Calculated properties

At the PBEsol+D3 level, C10H6Se2 in P-1, no. 2 (+1% (001) biaxial strain) shows a theoretical minimum direct band gap of 2.478 eV. At the MVS level, Mg2ZrO4 in C2/m, no. 12 shows a theoretical minimum direct band gap of 4.760 eV. At the LDA level, Cd2HgTe3 in P3m1 (remark: doubtful: the gap is so narrow that the bands may be crossed or inverted) shows a theoretical minimum direct band gap of 0.057 eV. According to HSE, Be2Mg3Se5 in R3m, no. 160 has a theoretical minimum direct band gap of 3.656 eV. According to HSE, MgCd2SeSTe in Cm, no. 8 (+1% (001) biaxial strain) has a theoretical minimum direct band gap of 1.945 eV, an energy difference ΔE with respect to the unstrained lattice of 1.052 meV per atom and a direction-averaged in-plane stress σ_ip (positive for tension) of 0.583 GPa. According to r²SCAN, Ra2LaSbO6 in R-3, no. 148 (+1.5% [11-20] uniaxial strain, lateral dimensions fixed) (remark: doubtful) has a theoretical minimum direct band gap of 4.454 eV. According to RS-DDH, Sr2CdI6 in P-31m (at 1.5 GPa) has a theoretical minimum direct band gap of 3.923 eV. According to r²SCAN, W3MoSe4Te4 in Cm, no. 8 (ε_[100] = +2%, uniaxial) has a theoretical minimum direct band gap of 1.185 eV. According to rVV10, silicon tetrachloride in I-43m, no. 217 has a theoretical minimum direct band gap of 5.431 eV. At the r²SCAN level, K4SiGeP4 in I222 (-2% uniaxial strain along [001]) shows a theoretical minimum direct band gap of 1.731 eV. According to MS2, LiTiRhGe in F-43m, no. 216 has a theoretical minimum direct band gap of 1.692 eV. At the sX-LDA level, AlBNAs in Amm2, no. 38 shows a theoretical minimum direct band gap of 2.718 eV. At the GGA-PBEsol level, lithium hafnate in Cmmm, no. 65 (remark: doubtful: two programs disagree under PBEsol) shows a theoretical minimum direct band gap of 4.500 eV. According to HSE, stishovite (silica) has a theoretical minimum direct band gap of 7.674 eV. Experiment gives SiO2 (P42/mnm) an optical gap of 8.75 eV (single crystal, 290 K, optical absorption threshold). According to DD-RSH-CAM, B2Al4P5As in P3m1 has a theoretical minimum direct band gap of 1.516 eV. At the GGA-PBEsol level, KY2NbO6 in R3, no. 146 shows a theoretical minimum direct band gap of 3.854 eV.